Simulation summary

BiOF (bismuthyl fluoride) (Pbcm, #57) | AFQMC on the volume (with the RPA's size correction) | bulk modulus by AFQMC: 75 GPa | volume by AFQMC: 14.51 Å³ per atom | correction by AFQMC to the volume: -1.6 % [experiment: BiOF (P4/nmm): volume 14.57 Å³/atom (diffraction)]